DFT results

With r²SCAN, we obtain for CaYAuS<sub>3</sub> (calcium yttrium gold sulfide) (space group #63) a gap slope with pressure of 10.1 meV/GPa, a computed gap slope with log volume of -0.60 eV, a computed least direct gap slope with log volume of -0.60 eV and a hydrostatic bulk modulus of 59.7 GPa.
Calculations on Ba<sub>3</sub>MnO<sub>5</sub> (barium manganese oxide) (space group #140) with r2SCAN+U yield a bulk modulus of 79 GPa.
Calculations on ScPd<sub>6</sub>Sb (scandium palladium antimonide) (space group #123) with PBEsol + spin-orbit coupling yield a plasma energy of 3.0 eV, a root mean square Fermi speed of 0.45 ×10⁶ m/s, a states of both spins at Fermi level of 0.27 per eV per atom, an electron phonon coupling lambda of 0.22, a transport electron phonon coupling of 0.21 and a phonon energy below which half of the transport coupling lies of 12 meV.
Calculations on intermetallic Fe<sub>7</sub>Rh (space group #229) with r²SCAN yield a mean Bader charge (Fe) of 0.13 e and a mean Bader charge (Rh) of -0.91 e.
Calculations on a substitutional Gd impurity at the Ag site (Gd<sub>Ag</sub>) in AgCuAl<sub>2</sub>Se<sub>4</sub> (silver copper aluminum selenide) (space group #121) with DD-RSH-CAM (remark: 4f levels left out) yield a transition level above valence band (+2/0) of 1.85 eV and a transition level below conduction band (+2/0) of 0.51 eV.
Calculations on NaTl2CeI6 (space group R3) with r2SCAN+U yield a volume of 45.4 Å³ per atom.
Calculations on La<sub>2</sub>AuGaTe<sub>5</sub> (lanthanum gold gallium telluride) (space group #36) with r2SCAN+rVV10 yield a shear modulus of 21.9 GPa, a Young's modulus of 56.4 GPa, a Poisson ratio of 0.29, a density of 7.06 g/cm³, a hydrostatic bulk modulus of 41.7 GPa and a universal anisotropy index of 0.47.
With r2SCAN+rVV10, we obtain for intermetallic PtAu<sub>2</sub>Bi<sub>4</sub> (space group #65) an interband ε2 (0.5 eV) of 65, an interband ε2 (0.75 eV) of 42, an interband ε2 (1 eV) of 32, an interband ε2 (1.25 eV) of 29, an interband ε2 (1.5 eV) of 26 and an interband ε2 (2 eV) of 17.
Calculations on YSc<sub>2</sub>Ge<sub>4</sub> (yttrium scandium germanide) (space group #71) with HSE yield a computed band gap of 0.00 eV.
With r²SCAN, we obtain for Cs<sub>2</sub>AgPu<sub>3</sub>O<sub>12</sub> (cesium silver plutonium oxide) (space group #166) a volume of 18.1 Å³ per atom.
With r2SCAN+rVV10, we obtain for the (-211) surface of Hg8Bi (space group P-1) a work function of 4.23 eV.
With r²SCAN, we obtain for intermetallic Ce<sub>4</sub>RuPt<sub>3</sub> (space group #25) a site moments (Ru) of -0.07 μB.
With r²SCAN, we obtain for GaCu<sub>2</sub>DySr<sub>2</sub>O<sub>7</sub> (space group #46) a distance to the next valence band of its spin of 0.00 eV.
With r²SCAN, we obtain for FeAuF<sub>6</sub> (iron gold fluoride) (space group #148) a lowest optical phonon at the zone centre (negative if imaginary) of 115.0 cm⁻¹.
Calculations on intermetallic Ba<sub>6</sub>IrPdAg<sub>2</sub> (space group #146) with r²SCAN yield a states at the Fermi level of 0.74 per eV per atom.
Calculations on Li2La3CmSb2O12 (space group P1) with r2SCAN shifted to the HSE06 gap yield an onset of direct absorption at 1 per μm of 6.17 eV, a computed onset above band gap of 0.50 eV, an onset of direct absorption at 10 per μm of 6.49 eV, a direct absorption at 589 nm of 0.00 per μm and an efficiency of an ideal solar cell 0.5 μm thick by direct absorption of 0.0 %.
Calculations on the complex formed by a substitutional Na impurity at the Zn site and the Zn vacancy (Na<sub>Zn</sub>–V<sub>Zn</sub>) in ZnO (zinc oxide) with HSE yield a metastable transition level above valence band (-1/-2) of 1.22 eV and a metastable transition level below conduction band (-1/-2) of 1.32 eV.
Calculations on intermetallic HfAu<sub>4</sub>Cd (space group #12) with r²SCAN yield a formation energy of -0.41 eV per atom.
With r2SCAN+rVV10, we obtain for the Ru(10-11)/AlGaN<sub>2</sub>(100) [wurtzite (11-20)] interface (remark: this method failed a lab check: work of separation) a work of separation of 2.88 J/m².
Calculations on Ba<sub>2</sub>GeS<sub>4</sub> (space group #11) with r2SCAN+rVV10 yield a hole mass (along b) of 0.28 m_e, a hole mass (at 5° from the normal to the bc plane) of 5.1 m_e and a hole mass (at 5° from c) of 6.2 m_e.
Calculations on C<sub>18</sub>H<sub>16</sub>Ge (space group #15) with r2SCAN+rVV10 yield a hole mass (at 24° from [101]) of 3.1 m_e, a hole mass (along b) of 14 m_e and a hole mass (along [10−1]) of 35 m_e.
With isotropic Eliashberg theory in r2SCAN, we obtain for Nb<sub>2</sub>S (niobium sulfide) (space group #129) a superconducting temperature by isotropic Eliashberg theory of 8.0 K.
Calculations on interstitial Si (Si<sub>i</sub>) in coesite (SiO<sub>2</sub>) with r2SCAN with HSE06 band edges yield a unpaired electrons (charge +4) of 0.00, a unpaired electrons (charge +3) of 1, a unpaired electrons (charge +2) of 0.00, a unpaired electrons (charge +1) of 1, a unpaired electrons (charge 0) of 0.00 and a unpaired electrons (charge -1) of 1.
With GGA-PBEsol, we obtain for B1 AgCl a volume of 20.2 Å³ per atom. Measurements on it find a volume of 21.33 Å³/atom (diffraction).
Calculations on Ca<sub>2</sub>Rh<sub>2</sub>As (calcium rhodium arsenide) (space group #15) with r²SCAN yield an interband ε2 (0.5 eV) of 36, an interband ε2 (0.75 eV) of 34, an interband ε2 (1 eV) of 28, an interband ε2 (1.25 eV) of 23, an interband ε2 (1.5 eV) of 21 and an interband ε2 (2 eV) of 16.
Calculations on intermetallic HfZrCuZn (space group #99) with r²SCAN yield an electrons per atom (filled shells, Hf 5d) of 3.4, a band centre from the Fermi level (filled shells, Hf 5d) of -2.13 eV, an electrons per atom (filled shells, Zr 4d) of 3.4, a band centre from the Fermi level (filled shells, Zr 4d) of -1.67 eV, an electrons per atom (filled shells, Cu 3d) of 9.6 and a band centre from the Fermi level (filled shells, Cu 3d) of -3.39 eV.
Calculations on intermetallic Ho<sub>2</sub>Ni<sub>2</sub>Pb (space group #65) with r²SCAN yield a reflectance (450 nm) of 53 %, a reflectance (550 nm) of 50 %, a reflectance (633 nm) of 54 % and a reflectance (650 nm) of 55 %.
Calculations on WMoTeSe3 (space group Pmn21) with r2SCAN+rVV10 yield a density of 8.13 g/cm³, an energy above competing phases of 21 meV/atom and a cohesive energy of 4.72 eV/atom.
With LDA, we obtain for TiHfSe<sub>2</sub>Te<sub>2</sub> (space group #10) (+1% uniaxial strain along [010]) a volume of 24.1 Å³ per atom.
Calculations on Ti<sub>3</sub>SnC (titanium tin carbide) (space group #221) with GGA-PBEsol yield a density of states within about 0.4 eV of the Fermi level of 1.123 states/eV per atom, a shear modulus (Hill average) of 43.04 GPa, a Young's modulus (Hill average) of 118.6 GPa, an elastic constant C11 of 218.0 GPa, an elastic constant C12 of 134.2 GPa and an elastic constant C44 of 43.81 GPa.
With GGA-PBEsol, we obtain for a substitutional C impurity at the N site (C<sub>N</sub>) (next to 1 Ga and 3 In) in GaInNAs (space group #8) (1 in 8) a substitution energy of 1.85 eV.
Calculations on intermetallic HfAu<sub>8</sub> (space group #139) with r²SCAN yield a resistivity times mean free path along worst axis of 15.2 ×10⁻¹⁶ Ω m².